Ti3Co4Cu (space group R-3m, #166) | r2SCAN | volume: 12.5 Å³/atom
NaMgPS4 (space group I-4, #82) | r2SCAN+rVV10 | density: 1.95 g/cm³ | energy above competing phases: 67 meV/atom | cohesive energy: 3.62 eV/atom
MnCu4Al5 (space group P4/mmm, #123), ε_biax = -2.25% in the (100) plane, all other strains zero | GAM | spin polarisation near the Fermi level: -7.31 % | largest spin moment on one atom: 2.293 μB
CoCrWO6 (space group P42nm), at 300 K | r2SCAN+U | lattice thermal conductivity (a): 24 W/(m K) | lattice thermal conductivity (b): 24 W/(m K) | lattice thermal conductivity (c): 25 W/(m K)
Hg3SnTe2F6 (space group C2/m) | r2SCAN+rVV10 | electrons per atom (filled shells, Hg 5d): 9.9 | band centre from the valence band top (filled shells, Hg 5d): -5.40 eV | electrons per atom (filled shells, Sn 5s): 0.5 | band centre from the valence band top (filled shells, Sn 5s): -6.83 eV | electrons per atom (filled shells, Sn 5p): 0.7 | band centre from the valence band top (filled shells, Sn 5p): -4.31 eV
Mg2NiO3 (space group C2/m) | HSE06 | electronic permittivity: 3.51 | refractive index: 1.87 | birefringence: 0.010 | reflectance below the gap: 0.092 | electronic polarisability: 6.02 Å³ per formula unit
Sc3Pd2Ga9 (space group Immm) | r2SCAN | unscreened plasma energy of free electrons: 2.50 eV | least unscreened plasma energy over polarisations: 2.29 eV | lowest plasmon: 14.82 eV | plasmonic quality −ε1/ε2 at 633 nm: 0.02 | sunlight absorbed by an opaque piece: 40 % | daylight through a 10 nm film: 16 %
amorphous Sn0.44In0.21Ga0.18Al0.17O1.72 | r2SCAN+rVV10 (remark: a learned potential made the glass) | density: 5.921 g/cm³ | Young's modulus: 131.436 GPa | mean coordination of the cations: 5.358 | mean bond length: 2.023 Å | formation energy: -2.020 eV/atom
CdNpVO6 (space group C2/c, #15) | r2SCAN | electron density of states mass: 1.7 m_e | effective density of conduction states at 300 K: 5.8e+19 per cm³ | distance to the next conduction band of its spin: 0.03 eV | hole density of states mass: 25 m_e | effective density of valence states at 300 K: 3.1e+21 per cm³ | distance to the next valence band of its spin: 0.00 eV
CaO2 (space group C2/c), (10-1) surface | r2SCAN+rVV10 | surface ionization energy: 5.33 eV
ScCuSi (space group P63/mmc), +1.6% biaxial strain in the (0001) plane, other dimensions held | PBEsol | density of states within about 0.2 eV of the Fermi level: 0.477 states/eV per atom | energy relative to the unstrained cell: 8.029 meV/atom | mean in-plane stress, positive in tension: 5.064 GPa
Y2Ga3 (space group Cmcm) | r2SCAN | bulk modulus: 77 GPa
L12 CrPt3 | HISS | density of states within about 0.4 eV of the Fermi level: 0.699 states/eV per atom | spin polarisation near the Fermi level: 56.57 % | largest spin moment on one atom: 3.605 μB; vs measured: ordered moment = 2.88 μB (for Cr, polarized neutron diffraction)
Ta5B2As (space group I4/mcm) | r2SCAN (remark: metallic, and in good metals electrons carry most of the heat) | bulk over shear modulus: 1.52 | longitudinal sound speed: 5.69 km/s | transverse sound speed: 3.37 km/s | mean sound speed: 3.74 km/s | Debye temperature: 461 K | minimum lattice thermal conductivity: 1.2 W/(m K)
amorphous Ge0.25Te0.66Se0.09 | r2SCAN+rVV10 (remark: a learned potential made the glass) | density: 5.299 g/cm³ | Young's modulus: 19.649 GPa | mean coordination: 2.600 | mean bond length: 2.659 Å | formation energy: 0.040 eV/atom
PaCoP (space group P-3m1) | r2SCAN | band centre from the Fermi level (filled shells, P 3p): -4.28 eV